Q: What does r²SCAN+rVV10 with HSE06 band edges give for a fluorine substitutional on selenium in La2CuGaSe5 [No. 36] (site 4a at 0 0.31 0.34)?
A: The zero-phonon transition energy for hole capture by the q = -1 defect is 1.11 eV, the reorganisation energy λ for hole capture by a centre of charge -1 is 0.62 eV, the avg. phonon energy (h⁺ capture at q = -1) is 16 meV, the lower bound on the Huang–Rhys factor S for hole capture in charge state -1 is 39.8, the classical barrier for nonradiative hole capture in charge state -1 is 0.10 eV and the photoluminescence peak energy for radiative recombination of a valence-band hole with the defect in charge state -1 is 0.49 eV.

Task: estimate the DFT (PBEsol) result for Cu3NiSe2S2 [Cmm2].
Answer: cell volume per atom 18.4 A^3/atom

Task: estimate the a dielectric-dependent hybrid+SOC result for β-Al1.25In0.25Ga0.5O3/β-Al0.75Ga1.25O3 on β-Al0.75Ga1.25O3(010).
Answer: conduction band step from β-Al1.25In0.25Ga0.5O3 to β-Al0.75Ga1.25O3 0.068 eV, theoretical band gap of β-Al1.25In0.25Ga0.5O3 6.064 eV and theoretical band gap of β-Al0.75Ga1.25O3 5.973 eV

Task: estimate the r2SCAN meta-GGA result for Ca2RhPt3As4 [No. 115].
Answer: dip position in the reflection spectrum 420 nm and reflectance R(λ_dip) 34 %

Q: What does r²SCAN+rVV10 give for SiSb2 [No. 55]?
A: The number of electrons in occupied 3p states per Si atom is 2.7, the centroid of the occupied Si 3p PDOS (E_VBM = 0) is -4.03 eV, the number of electrons in occupied 5s states per Sb atom is 1.7, the centroid of the occupied Sb 5s PDOS (E_VBM = 0) is -9.19 eV, the number of electrons in occupied 5p states per Sb atom is 3.2 and the centroid of the occupied Sb 5p PDOS (E_VBM = 0) is -3.16 eV.

Task: estimate the r2SCAN meta-GGA result for HfSnTe4 [I-4].
Answer: lowest zone-centre optic mode frequency (negative when imaginary) 33.86 cm-1

Task: estimate the DFT (PBEsol) result for AgGaGeSeS3 [No. 1] (on the lattice of NaGaGeSeS3).
Answer: lowest zone-centre optic mode frequency (negative when imaginary) 35.71 cm-1, average ε∞ 6.966 and orientationally averaged refractive index in the long-wavelength limit 2.639

Q: What does HSE06+SOC give for ZrTi2N4 [No. 63]?
A: The Sa (undoped, 300 K) is -46 uV/K, the Sa (undoped, 600 K) is -69 uV/K, the Sa (undoped, 900 K) is -77 uV/K, the intrinsic b-axis thermopower at 300 K is -11 uV/K, the intrinsic b-axis thermopower at 600 K is -21 uV/K and the intrinsic b-axis thermopower at 900 K is -22 uV/K.

Q: What does r2SCAN meta-GGA give for Ga2GeTe [I-42d] (temperature: 300, carriers: holes, doping: 19)?
A: The fraction of hole scattering due to polar phonons in the pure crystal at 300 K is 76 %, the 1/τ_POP (holes, pure crystal, 300 K) is 13.7 per ps, the valence-band deformation potential is 1.8 eV and the electronic dielectric constant supplied to AMSET is 13.6.

Task: estimate the r2SCAN meta-GGA result for Mn2PdN [No. 166].
Answer: largest sphere-integrated spin magnetic moment 3.40 μB

Task: estimate the HSE06+SOC result for Ag6TeO6 [No. 148].
Answer: intrinsic σ/τ along the a axis at 900 K 0.0096 ×10¹⁸ per Ω m s and intrinsic electrical conductivity in the c direction divided by the relaxation time at 900 K 0.0069 ×10¹⁸ per Ω m s

Task: estimate the r2SCAN meta-GGA result for Fe5Al4 [No. 139].
Answer: formation energy -0.17 eV per atom

Q: What does HSE06 hybrid DFT give for a niobium substitutional on silicon (site 2 of 5) in 15R-SiC (1 in 20) (remark: doubtful: it includes the strain energy of another functional's geometry)?
A: The substitution energy E_sub is 3.64 eV.

Q: What does r²SCAN+U shifted to the HSE06 gap give for FeGe(BO3)2 [No. 2]?
A: The static index of refraction (electronic only) is 1.83, the electronic contribution to the dielectric constant is 3.36, the index of refraction at 589 nm is 1.85, the birefringence in the long-wavelength limit is 0.087, the birefringence (λ = 589 nm) is 0.091 and the Abbe no. is 52.

Q: What does r2SCAN meta-GGA give for K5IO6 [C2/m]?
A: The formation energy relative to the convex hull is 0.0 meV/atom, the atomization energy per atom is 3.25 eV per atom, the mass density is 3.36 g/cm^3 and the spin-orbit-corrected formation energy per atom is -1.360 eV per atom.

Q: What does PBEsol+D3(BJ) give for Na2O [No. 136]?
A: The cell volume per atom is 15.9 A^3/atom.
In experiments on Na2O (Fm-3m), the volume is 14.25 Å³/atom (diffraction).

Task: estimate the r2SCAN meta-GGA result for Ni5AlSb [No. 123].
Answer: L* (CIELAB colour) 84, a* coordinate in CIELAB color space -1, b* coordinate in CIELAB colour space 9 and CIELAB chroma C* 9

Q: What does r²SCAN+rVV10 give for BaCa4Te5 [C2/m]?
A: The out-of-plane hole effective mass (⊥ ab) is 0.60 m_e, the a-axis hole mass mh,a is 0.64 m_e and the b-axis hole effective mass is 0.66 m_e.

Q: What does r²SCAN with HSE06 band edges give for hydrogen in an interstitial position in baddeleyite-type NbON [No. 14] (in the growth that favours it most)?
A: The formation energy E_f of the defect with charge +1 for a Fermi level at the top of the valence band is -0.81 eV, the formation energy E_f of the defect with charge 0 for a Fermi level at the top of the valence band is 1.94 eV and the formation energy E_f of the defect with charge -1 for a Fermi level at the top of the valence band is 4.69 eV.

Task: estimate the r2SCAN meta-GGA result for Sr2CaMoO6 [No. 59].
Answer: powder d_eff 0.00 pm/V and max. d_SHG (all polarizations parallel) 0.00 pm/V

Task: estimate the r²SCAN+U+rVV10 result for CrF5 [No. 19].
Answer: electron m* (∥ b) 32 m_e

Q: What does r2SCAN meta-GGA give for PrZnGa [P63/mmc]?
A: The cell volume per atom is 22.4 A^3/atom.

Q: What does AM05 give for NbPd2Al [No. 123]?
A: The mean density of states in a window of roughly ±0.2 eV centred on EF is 0.597 states/eV per atom and the Fermi-surface average of vF is 4.711 10⁵ m/s.

Task: estimate the r2SCAN meta-GGA result for ScB12H12 [No. 15].
Answer: electric field gradient Vzz at Sc -3.97 ×10²¹ V/m², asymmetry parameter η of the Sc EFG tensor 0.23, magnitude of e²qQ/h at the Sc site 21.1 MHz and frequency of the uppermost Sc NQR line 4.50 MHz

Q: What does r2SCAN meta-GGA give for Sc2TaPt9 [P4/mmm]?
A: The Bader volume averaged over Sc sites is 9.2 Å3, the Bader volume averaged over Ta sites is 11.6 Å3 and the Bader volume averaged over Pt sites is 17.6 Å3.

Q: What does r2SCAN meta-GGA give for CuSbF7 [No. 74]?
A: The formation energy relative to the convex hull is 0.0 meV/atom, the atomization energy per atom is 3.66 eV per atom, the mass density is 3.75 g/cm^3 and the spin-orbit-corrected formation energy per atom is -2.255 eV per atom.

Task: estimate the rVV10 result for Se4O9 [R-3] (-3% biaxial strain in the (0001) plane).
Answer: lowest zone-centre optic mode frequency (negative when imaginary) 70.12 cm-1

Task: estimate the r2SCAN meta-GGA result for the (210) surface of V3Zn2N [P4132].
Answer: E_vac − EF 4.05 eV

Task: estimate the r2SCAN meta-GGA result for Ti6PdAs2 [No. 189].
Answer: worst-axis ρ0λ 29.8 ×10⁻¹⁶ Ω m²

Task: estimate the r²SCAN+rVV10 result for Pm-3m TmMg(100) on Fd-3m MgAl2O4(100).
Answer: shortest film–substrate distance 2.09 Å

Task: estimate the DFT (PBEsol) result for LaAuZn2 [No. 160].
Answer: lowest zone-centre optic mode frequency (negative when imaginary) 52.84 cm-1, phonon contribution to the basal-plane electrical resistivity at 300 K 52.01 μΩ-cm, c-axis resistivity due to electron-phonon scattering at 300 K 183.5 μΩ-cm, electron-phonon interaction constant lambda 1.229 and average distance an electron travels between collisions at 300 K 2.423 nm

Q: What does PET-OMAD-S+D3(BJ) (machine-learned potential) give for Mg2CdS2Te [Cmc21] (+3% biaxial strain in the (001) plane)?
A: The energy difference ΔE with respect to the unstrained lattice is 10.76 meV/atom and the mean biaxial stress (tension positive) is 2.116 GPa.